First-principles data

tetragonal Sc$_2$MgNi$_3$ [No. 123]; r2SCAN meta-GGA; bare conduction-electron plasma energy E$_p$ 5.77 eV; lowest principal unscreened plasma frequency 5.52 eV; lowest volume plasmon energy E$_p$ 13.31 eV; −ε$_1$/ε$_2$ at 633 nm 0.29; solar-weighted absorptance of an optically thick sample 39 %; visible light transmittance of a 10 nm film 43 %
MoO$_3$(100) [Pnma] on top of KGa$_3$(112) [I$\bar{4}$m2]; r²SCAN+rVV10; W$_{sep}$ 1.36 J/m²; minimum distance across the interface d$_{min}$ 1.83 angstrom; interface dipole barrier 3.01 eV
In(101) [I4/mmm] on top of CdGeAs$_2$(101) [I$\bar{4}$2d]; r²SCAN+rVV10 (remark: this method failed a lab check: work of separation); W$_{sep}$ 0.85 J/m²
tetragonal CmMnAsO [No. 129]; r2SCAN meta-GGA; energy separation to the next valence band of the same spin 0.00 eV
A15 W, substitutional Ti atom (Ti$_{\mathrm{W}}$) (14-fold site), dopant: Ti, 3.12%; rSCAN; average DOS within approximately ±0.4 eV of the Fermi level 0.417 states/eV per atom
monoclinic RuPS [No. 14], S vacancy (V$_{\mathrm{S}}$); r²SCAN with HSE06 band edges; trap level E$_t$ − E$_v$ (−2/−1) 0.99 eV; trap depth E$_c$ − E$_t$ (−2/−1) 0.24 eV
monoclinic Ba$_2$LaAg$_5$S$_6$ [No. 12], F substitutional on S (F$_{\mathrm{S}}$), most favourable growth environment for this defect, position 4i, (x, y, z) = (0.41, 0, 0.26); r²SCAN with HSE06 band edges; formation energy (E$_F$ = E$_g$/2) 1.48 eV
2H-WSe$_2$; r²SCAN+rVV10; mass density 9.15 g/cc; energy relative to the most stable decomposition products -614 meV atom⁻¹; energy of cohesion 5.21 eV/atom [lab value: density 9 g/cm³ (hexagonal), cohesive energy 5.13 eV per atom (heats of formation)]
rhombohedral ScAl$_3$N$_4$ [No. 160], (0001)-plane biaxial strain: -0.75%; DFT (PBEsol); ε(0) 10.0 [lab value: Sc0.25Al0.75N (alloy, wurtzite, P63mc): static permittivity 22 (film, along c, 300 K, capacitance-voltage)]
cubic Li$_2$AgGa [No. 216]; r2SCAN meta-GGA; shear modulus G 28 GPa; Young's modulus 72 GPa
Fe2Pt3Cu [P4/mmm]; r2SCAN meta-GGA; small-sphere absorption in water over the 400–700 nm range 12 μm²/μm³; small-sphere absorption in water over the 700–1350 nm range 4.8 μm²/μm³
orthorhombic Ti$_6$CrNi$_5$ [No. 65]; DFT (PBEsol); formation energy -0.33 eV/atom
monoclinic ZrTiSi$_2$ [No. 11]; HSE06 hybrid DFT; theoretical electronic band gap 0.00 eV
AgCuAuSn [Pmmm]; SG4 (remark: doubtful); mean magnitude of the group velocity on the Fermi surface 11.12 10⁵ m/s
TcP$_3$(100) [Pnma] on top of Ca$_2$PI(10$\bar{1}$1) [R$\bar{3}$m]; r²SCAN+rVV10; W$_{sep}$ 0.63 J/m²; minimum distance across the interface d$_{min}$ 2.18 angstrom; interface dipole barrier 1.41 eV
cubic SrCaAgAu [No. 216]; r2SCAN meta-GGA; bare conduction-electron plasma energy E$_p$ 5.71 eV; lowest volume plasmon energy E$_p$ 6.92 eV; −ε$_1$/ε$_2$ at 633 nm 0.07; solar-weighted absorptance of an optically thick sample 35 %; visible light transmittance of a 10 nm film 43 %; mean imaginary part of the interband dielectric function from 800 to 2500 nm 6.0
Y3Pd2AgIn3 [P-62m]; r2SCAN meta-GGA; real part of the dielectric constant at a wavelength of 633 nm 0.72; imaginary permittivity ε″ at 633 nm 21
In2SeS2 [I41md], at 300 K; r²SCAN+rVV10; a-axis phonon thermal conductivity κ$_{ph}$ 1.6 W/m-K; lattice thermal conductivity along [010] 1.6 W/m-K; κ$_{ph}$ ∥ c 1.4 W/m-K
orthorhombic Ga$_5$As$_2$PS$_3$ [No. 25], p-type carriers; r²SCAN with spin–orbit coupling; Seebeck coefficient (1e+18 cm⁻³ doping, 600 K) 613 μV K⁻¹; Seebeck coefficient (1e+19 cm⁻³ doping, 600 K) 416 μV K⁻¹; Seebeck coefficient (1e+20 cm⁻³ doping, 600 K) 232 μV K⁻¹; Seebeck coefficient (1e+21 cm⁻³ doping, 600 K) 83 μV K⁻¹
tetragonal NbRhNi$_2$ [No. 123]; DFT (PBEsol) (remark: without LO-TO splitting); ω$_{max}$(Γ) 249 1/cm
tetragonal HgCdTe$_2$ [No. 115], (100) surface plane, outermost layer CdTe, subsurface HgTe, from the bulk band edges; HSE06 hybrid DFT; CBM depth below vacuum 4.70 eV
Na6O(PO4)Br [F-43m]; r²SCAN shifted to the HSE06 gap; photon energy at which the direct absorption coefficient reaches 10 μm⁻¹ 6.36 eV; 589 nm absorption coefficient due to k-conserving transitions 0.00 per μm; ideal solar cell efficiency η (thickness L = 0.5 μm, direct absorption) 0.0 %
tetragonal InAlSb$_2$ [No. 122]; HSE06+D3; theoretical electronic band gap 1.57 eV
AuCl3 [P21/c]; r²SCAN+D3(BJ); length of lattice vector a 6.471 angstrom; c-axis lattice parameter 6.359 angstrom; mass density 4.857 g/cc; nearest-neighbor distance averaged over all atoms 2.283 angstrom; ∠(a, c) of the conventional cell 113.0 °; shortest Au–neighbor distance in the first coordination shell 2.258 angstrom [lab value: a = 6.57, b = 11.04, c = 6.44 Å (X-ray cell quoted from Acta Cryst. 11, on the paper's own axes), density 4.7 g/cm³ (monoclinic, 298 K)]
trigonal TaNbW$_2$Co$_8$ [No. 156], -3% [1$\bar{1}$00] uniaxial strain; HISS+SOC; average DOS within approximately ±0.4 eV of the Fermi level 0.612 states/eV per atom
tetragonal WZnAl$_2$ [No. 119], (001)-plane biaxial strain: -1%; DFT (PBEsol); lowest optical phonon frequency at Γ (imaginary shown as negative) 135.3 1/cm
rhombohedral BaCa$_2$Zn$_2$Ge$_2$ [No. 166]; r2SCAN meta-GGA; CIELAB lightness L* 73; redness (a*) -4; CIE 1976 b* coordinate -5; chroma C* 6
La2NiAu2 [C2/m]; r2SCAN meta-GGA; density of states at the Fermi level with spin-orbit coupling 0.56 per eV per atom
monoclinic CaAgIn$_3$ [No. 11]; r2SCAN meta-GGA; CIELAB lightness L* 86; redness (a*) -1; CIE 1976 b* coordinate 0.00; chroma C* 1
Pd7InP2 [I4/mmm]; r2SCAN meta-GGA; formation energy -0.55 eV/atom
SiC(111)B [F$\bar{4}$3m] on top of Ca$_2$Pt$_3$O$_8$(0001) [R$\bar{3}$m]; r²SCAN+rVV10; W$_{sep}$ 1.91 J/m²; minimum distance across the interface d$_{min}$ 1.72 angstrom; interface dipole barrier 3.38 eV
rhombohedral Sr$_3$LaNb$_3$O$_{12}$ [No. 146]; r2SCAN meta-GGA; highest polar longitudinal optical phonon frequency 841 1/cm